## C6H4Cl2CuN2 (No. 14)
HSE06 results
computed smallest direct gap: 3.22 eV

## Ac3BiSn4O14 (R-3m)
HSE06 results
computed smallest direct gap: 4.35 eV
computed band-gap energy (incl. SOC): 4.05 eV
computed smallest direct gap including spin–orbit coupling (SOC): 4.31 eV

## Ba3ScUS6 (No. 167)
HSE06 results
computed smallest direct gap: 0.75 eV

## Cr2V4O13 (P21/c)
HSE06 results
computed smallest direct gap: 3.46 eV
experimental value: Cr2V4O13 (P21/c): band gap = 2.52 eV (film, UV-vis spectroscopy)

## Cs2KInBi2 (No. 72)
HSE06 results
computed smallest direct gap: 0.90 eV
computed band-gap energy (incl. SOC): 0.29 eV
computed smallest direct gap including spin–orbit coupling (SOC): 0.37 eV

## Cu15Sc7Ir8O30 (No. 12)
HSE06 results
computed smallest direct gap: 2.81 eV
computed band-gap energy (incl. SOC): 2.76 eV
mass per unit volume: 7.41 g/cm3
energy above the lowest-energy combination of other phases: 47 meV per atom

## Cu2Hf2O5 (No. 14)
r2SCAN results
computed smallest direct gap: 1.26 eV

## Sr3LaCo2Ta2O12 (No. 6)
HSE06 results
computed smallest direct gap: 1.99 eV
computed band-gap energy (incl. SOC): 1.93 eV

## KZnInSbAs (Pnma)
HSE06+D3 results
computed smallest direct gap: 0.52 eV
mass per unit volume: 5.20 g/cm3
energy above the lowest-energy combination of other phases: -2 meV per atom

## TlFe(AsO4)2 (No. 119)
r²SCAN+U results
computed smallest direct gap: 2.41 eV
computed band-gap energy (incl. SOC): 2.41 eV

## tetragonal SiS2 (I-42d)
HSE06 results
computed smallest direct gap: 4.33 eV
computed band-gap energy (incl. SOC): 4.20 eV

## MgZn3O4 (Pmc21)
HSE06 results
computed smallest direct gap: 2.98 eV
mass per unit volume: 4.96 g/cm3
energy above the lowest-energy combination of other phases: 20 meV per atom
experimental value: MgZn3O4 (alloy, P63mc): band gap = 3.83 eV (film, optical absorption)